Calculated properties

Within DFT (r2SCAN), Pt3 Rh2 Ru4 in C2/m, No. 12 is found to have a ΔH_f of -0.01 eV/atom.
A (001) slab of mercury(II) iodide nitrate (Hg(NO3)I) in Pnma, No. 62 (top layer I, then 2 O, from the bulk band edges) was studied in hybrid DFT (HSE06), where its surface EA equals 3.73 eV.
ordered Mg0.25Cd0.25Zn0.25Hg0.25Te in Pmm2, No. 25 (+1% uniaxial strain along [010]) was studied in DFT (PBEsol), where its cell volume per atom equals 32.4 A^3/atom.
Within DFT (r2SCAN), NiIrS4 in P21/c is found to have a 3d orbital population per Ni atom (occupied states) of 8.5, a Ni 3d-band center vs. E_F (occupied states) of -3.28 eV, a 5d orbital population per Ir atom (occupied states) of 7.5, an Ir 5d-band center vs. E_F (occupied states) of -4.27 eV, a 3p orbital population per S atom (occupied states) of 4.3 and a S 3p-band center vs. E_F (occupied states) of -5.29 eV.
Within DFT (r2SCAN), Mn1 Pt3 Sb4 Sr2 in P-4m2, No. 115 is found to have a minimum platinum–antimony bond distance d_min of 2.67 angstrom, a minimum manganese–antimony bond distance d_min of 2.75 angstrom and a minimum strontium–antimony bond distance d_min of 3.51 angstrom.
P43212 SiO2(001) on Fd-3m Si(100), fit 2 was studied in r2SCAN+rVV10, where its closest atomic contact across the interface equals 1.65 angstrom and its interface dipole equals 0.909 eV.
Within r2SCAN with HSE06 band edges, FeTi on Al2O3 (remark: a learned potential made the glass; doubtful) is found to have a hole injection barrier of 4.83 eV.
Within DFT (r2SCAN), Ir1 Mg1 Ni14 in Amm2, No. 38 is found to have a density of states at the Fermi level of 1.11 per eV per atom.
NaHf2(AsO4)3 in R-3c was studied in DFT (r2SCAN), where its K/μ equals 1.97, its longitudinal wave speed c_L equals 5.55 km/s, its v_t equals 3.06 km/s, its average sound velocity equals 3.41 km/s, its Θ_D equals 407 K and its minimal lattice thermal conductivity (k_min) equals 1.0 W m⁻¹ K⁻¹.
Within DFT (r2SCAN), Ba9 In3 N2 in P63/mmc, No. 194 is found to have a calculated VBM–CBM gap of 0.00 eV.
Ag2 Mg1 Pt1 in P4/mmm, No. 123 was studied in DFT (r2SCAN), where its NN Ag–Ag separation equals 2.80 angstrom and its minimum magnesium–platinum bond distance d_min equals 2.80 angstrom.
Within r2SCAN+rVV10, Ce1 K1 Pd1 Se3 in P21/m, No. 11 is found to have a cell volume per atom of 27.9 A^3/atom.
SrPt2AlGe in P4/nmm was studied in DFT (r2SCAN), where its density of states at the Fermi level equals 0.54 per eV per atom.
Within hybrid DFT (HSE06), YPtAs in P63mc is found to have a ΔH_f of -1.45 eV/atom.
A (110) slab of calcium pyrotantalate (Ca2Ta2O7) in Cmc21, No. 36 (top layer CaO, then O, from the bulk band edges) was studied in hybrid DFT (HSE06), where its surface IP equals 6.91 eV.
Cr1 Ni1 O3 in P-1, No. 2 was studied in r2SCAN+U, where its single-crystal elastic constant C44 equals 102 GPa, its single-crystal elastic constant C55 equals 97.7 GPa, its single-crystal elastic constant C66 equals 110 GPa, its single-crystal elastic constant C14 equals 4.4 GPa, its single-crystal elastic constant C15 equals 3.4 GPa and its single-crystal elastic constant C16 equals -12.5 GPa.
Ir-193 Moessbauer spectrometry of Al2 Ir3 Ti2 in R-3m, No. 166 was studied in DFT (r2SCAN), where its mean IS (vs. metallic Ir) equals 1.20 mm/s.
B2 Ba1 S4 in R-3c, No. 167 was studied in hybrid DFT (HSE06), where its clamped-ion dielectric permittivity ε(∞) equals 4.04, its index of refraction equals 2.01, its Δn equals 0.386, its R (below E_g) equals 0.113 and its α_el equals 20.2 Å³ per formula unit.
Within r2SCAN+rVV10, As2 Sb1 Sr4 in I-42d, No. 122 is found to have a Sb NQCC (absolute value) of 65.4 MHz, a highest nuclear quadrupole resonance frequency of antimony of 19.6 MHz, a principal EFG component V_zz at the As site of -4.72 ×10²¹ V/m², an EFG asymmetry parameter η at the As site of 0.58, an As NQCC (absolute value) of 35.5 MHz and a highest nuclear quadrupole resonance frequency of arsenic of 18.7 MHz.
Within r2SCAN+rVV10, 2H-molybdenum diselenide (at 600 K) is found to have a median mean free path of heat-carrying phonons of 56 nm, a median heat-carrier speed of 2.9 km/s and a median phonon lifetime (heat-carrying modes) of 14 ps.
CoMn5Se12 in C2/m was studied in r2SCAN+rVV10, where its principal EFG component V_zz at the Co site equals 0.35 ×10²¹ V/m², its EFG asymmetry parameter η at the Co site equals 0.00, its Co NQCC (absolute value) equals 3.59 MHz and its highest nuclear quadrupole resonance frequency of cobalt equals 0.770 MHz.
Within DFT (r2SCAN), Ag8 Ga2 Zn1 in C2/m, No. 12 is found to have an unscreened free-carrier plasma energy ħω_p of 7.04 eV, a minimum unscreened plasma energy over polarizations of 6.66 eV, a −ε′/ε″ (633 nm) of 1.5, a fraction of incident sunlight absorbed by an opaque specimen of 19 %, a VLT (10 nm film) of 29 % and a spectral extent of optical hyperbolicity of 0.00 eV.
Within DFT (r2SCAN), F11 Sr1 Ti2 in P-1, No. 2 is found to have a single-crystal elastic constant C24 of -13.6 GPa, a single-crystal elastic constant C25 of 5.7 GPa, a single-crystal elastic constant C26 of -4.4 GPa, a single-crystal elastic constant C34 of -7.8 GPa, a single-crystal elastic constant C35 of 2.6 GPa and a single-crystal elastic constant C36 of 4.5 GPa.
RbAgNb4P2S20 in P1 was studied in r2SCAN+rVV10, where its 4p orbital population per Rb atom (occupied states) equals 6.0, its centroid of the occupied Rb 4p PDOS (E_VBM = 0) equals -11.39 eV, its 4d orbital population per Ag atom (occupied states) equals 9.8, its centroid of the occupied Ag 4d PDOS (E_VBM = 0) equals -3.26 eV, its 4d orbital population per Nb atom (occupied states) equals 4.0 and its 3p orbital population per P atom (occupied states) equals 2.8.
Within DFT (r2SCAN), ScWGe2 in Cmmm is found to have a ΔH_f of -0.40 eV/atom.
Within r2SCAN+rVV10, Y2Te5O13 in P-1 is found to have a calculated minimum direct energy gap of 3.50 eV and a calculated SOC-corrected band gap of 3.35 eV.
Within AM05, Bi2 Na1 O6 Ta1 in R3, No. 146 (remark: doubtful) is found to have a directionally averaged hole effective mass (harmonic mean) of 2.628 mₑ.
Within DFT (r2SCAN), LaCrGe3 in P63/mmc (remark: metallic, and in good metals electrons carry most of the heat) is found to have a K/μ of 1.38, a longitudinal wave speed c_L of 4.72 km/s, a v_t of 2.86 km/s, an average sound velocity of 3.17 km/s, a Θ_D of 348 K and a minimal lattice thermal conductivity (k_min) of 0.79 W m⁻¹ K⁻¹. Experimentally, it has a Debye temperature of 253 K (polycrystal, calorimetric, relaxation calorimetry).
Cu31 P1 in Pm-3m, No. 221 (no spin) was studied in DFT (r2SCAN), where its crystallographic density D_x equals 9.05 g/cm3, its cohesive energy equals 3.87 eV/atom and its density of states at the Fermi energy equals 0.292 per eV per atom.
amorphous Si66B27Ca7 oxynitride with 19% N was studied in r2SCAN+rVV10 (remark: a learned potential made the glass), where its average Born effective charge of B equals 2.16 e, its average Born effective charge of Ca equals 2.37 e, its average Born effective charge of N equals -2.01 e, its average Born effective charge of O equals -1.69 e and its average Born effective charge of Si equals 3.22 e.
Bi4 Mn6 O19 in I23, No. 197 was studied in r2SCAN+U, where its magnetic polarization J equals 0.58 T and its DOS spin polarization at E_F equals 100 %.
Within hybrid DFT (HSE06), chalcopyrite CdGeAs2 in I-42d is found to have a calculated minimum direct energy gap of 0.52 eV. Measurements on it find a band gap of 0.53 eV.